At the DFT-r2SCAN level, TiAs (space group P-6m2) (-2% biaxial strain in the (0001) plane) shows a strain normal to the (0001) plane of 1.257 %.

At the DFT-r2SCAN level, Pd4Sn (space group Fdd2) shows a colour CIELAB (L*) of 81, a colour CIELAB (a*) of 0.00, a colour CIELAB (b*) of 5 and a colour CIELAB (C*) of 5.

According to DFT-r2SCAN, NiRh4Zn2Ge (space group P4/mmm) has a nearest neighbours (Rh–Ge) of 2.57 Å, a nearest neighbours (Rh–Zn) of 2.57 Å and a nearest neighbours (Ni–Rh) of 2.58 Å.

At the DFT-r2SCAN level, ordered Hf0.5Ti0.5Ir3 (space group P4/mmm) shows a colour CIELAB (L*) of 80, a colour CIELAB (a*) of -4, a colour CIELAB (b*) of -6 and a colour CIELAB (C*) of 7.

According to r2SCAN+rVV10, a-Hf31.9Al3.5O55.5N9 (remark: a learned potential made the glass) has an electronic dielectric constant of 4.65 and a static dielectric constant of 20.1.

According to r2SCAN+U, K2Ni2(SO4)3 (space group P2_13) has an isochoric specific heat at 298 K of 0.664 J/(g K).

According to r2SCAN+rVV10, orthorhombic SiS2 (space group Ibam) has an electron mass (along a) of 0.72 m_e, an electron mass (along b) of 0.87 m_e and an electron mass (along c) of 1.3 m_e.

According to DFT-HSE06, a Sm dopant on a Hg site in ordered Hg0.5Cd0.5Te0.5Se0.5 (space group R3m) (remark: 4f levels left out) has a transition level above valence band (+1/0) of 0.40 eV and a transition level below conduction band (+1/0) of 0.00 eV.

According to r2SCAN+rVV10, AuTeCl7 (space group P-1) has a bulk over shear modulus of 2.46, a longitudinal sound speed of 2.09 km/s, a transverse sound speed of 1.07 km/s, a mean sound speed of 1.20 km/s, a Debye temperature of 118 K and a minimum lattice thermal conductivity of 0.26 W/(m K).

According to r2SCAN+rVV10, a film of Co2MnSn (111) on hexagonal CdSe (10-10) has a shortest distance across of 2.29 Å and an interface dipole of -0.97 eV.

At the DFT-HSE06 level, the (010) facet of AgNi(SO4)2 (space group P-1) (terminated by O (out of SO) over S (out of SO) and O, from the bulk band edges) shows a surface electron affinity of 8.77 eV.

At the PBEsol+U+D3(BJ) level, Zn2BiSbO6 (space group R-3) shows an electron effective mass of 0.35 electron masses.

According to r2SCAN+rVV10, InTi4Te8 (space group R3m) has a band centre from the valence band top (filled shells, Te 5s) of -11.06 eV, an electrons per atom (filled shells, Te 5p) of 4.4 and a band centre from the valence band top (filled shells, Te 5p) of -2.65 eV.

According to DFT-r2SCAN, ZnGeO3 ilmenite ((11-20)-plane biaxial strain: -1.5%) has a volume of 9.7 Å³ per atom.

At the DFT-r2SCAN level, Y2Pd5Zn2In (space group P4/mbm) shows a formation energy of -0.75 eV per atom.

According to r2SCAN+rVV10 with HSE06 band edges, Pm-3m ThRh3(100) on I4/mmm Ca4Sb2O(001) (remark: this method failed a lab check: a barrier's change between two metals on one substrate) has an electron barrier of 0.29 eV and a hole barrier of 1.08 eV.

At the DFT-r2SCAN level, TbNiIn2 (space group Cmcm) (remark: without LO-TO splitting) shows a highest zone-center phonon of 195 cm⁻¹.

According to DFT-r2SCAN, Mg3Ir2Ga7 (space group C2/c) has a mean Bader charge (Mg) of 1.59 e, a mean Bader charge (Ir) of -2.03 e and a mean Bader charge (Ga) of -0.10 e.

At the DFT-PBEsol level, VIrPb (space group F-43m) (remark: doubtful) shows a mean electronic relative permittivity of 36.65, a mean lattice thermal conductivity at 300 K of 3.377 W/(m K), a mean lattice thermal conductivity at 300 K with a single isotope of each element of 3.380 W/(m K) and a long-wavelength refractive index (mean over directions) of 6.054.

At the DFT-r2SCAN level, LiAmSe2 (space group R-3m) shows a plasma frequency of 2.13 eV, a rms Fermi velocity of 2.52 ×10⁵ m/s, a resistivity times mean free path of 29.1 ×10⁻¹⁶ Ω m², a lowest plasma frequency of 1.47 eV, a highest plasma frequency of 2.39 eV and a resistivity times mean free path along best axis of 24.2 ×10⁻¹⁶ Ω m².

At the DFT-r2SCAN level, a defect pair of a Sc dopant on a Hf site and a Ti dopant on a Hf site in HfO2 (space group Pca2_1) (remark: the host may rearrange around Sc_Hf–Ti_Hf(+1); the host may rearrange around Sc_Hf–Ti_Hf(+2)) shows a transition level above valence band (+2/+1) of -0.24 eV.

According to PET-OMAD-S (machine-learned potential), CdGeP2 (space group Cm) has a volume of 22.7 Å³ per atom. When CdGeP2 (I-42d) is measured, the volume is 22.15 Å³/atom (diffraction).

According to r2SCAN+U, Zn2V3O8 (space group P6_3mc) has a site moments (V) of 0.81 μB.

At the PET-MAD-S 1.6 (machine-learned potential) level, Ga8N3As4Sb (space group P3m1) shows an elastic constant C44 of 36.52 GPa and a Poisson's ratio (Hill average) of 0.304.

At the DFT-r2SCAN level, MgNi2Ir (space group Cmmm) shows a field gradient Vzz (Mg) of -1.44 ×10²¹ V/m², a field gradient's asymmetry (Mg) of 0.77, a quadrupole coupling size (Mg) of 6.93 MHz, a highest NQR line (Mg) of 1.90 MHz, a field gradient Vzz (Ni) of -2.22 ×10²¹ V/m² and a field gradient's asymmetry (Ni) of 0.07.

At the PET-OMat-S (machine-learned potential) level, WSnO4 (space group Pnna) (+1% biaxial strain in the (001) plane) shows an energy relative to the unstrained cell of 1.461 meV/atom and a mean in-plane stress, positive in tension of 1.609 GPa.

According to r2SCAN+rVV10, RbSrBeBr5 (space group C2/c) has a nearest neighbours (Be–Br) of 2.20 Å, a nearest neighbours (Sr–Br) of 2.89 Å and a nearest neighbours (Rb–Br) of 3.23 Å.

At the DFT-HSE06 level, RbK5F6 (space group C2/m) shows a theoretical band gap of 8.13 eV.

At the HSE06+BSE level, InVO4 (space group Pnc2) (on the lattice of InNbO4) shows a binding energy of the lowest direct exciton of 0.824 eV and a refractive index at 589 nm with excitons of 2.501.

At the DFT-r2SCAN level, δ-BiB3O6 shows a largest Pockels coefficient of 7.89 pm/V, a largest n3r of 69.9 pm/V and a largest n3r over the permittivity along the field of 2.61 pm/V.

At the r2SCAN with spin–orbit coupling level, La2ZrS5 (space group Pnma) shows a undoped carriers of each sign (900 K) of 1.2e+16 per cm³.

According to mTASK, ordered In0.4Ga0.6P (space group Cm) ([010] axis strained by +2.4%, remaining dimensions unchanged) has a theoretical band gap of 2.21 eV. Measurements on In0.4Ga0.6P (alloy, F-43m) find a band gap of 1.85 eV (approximate, 30-35 nm film made by In ion implantation into GaP(111) and annealing).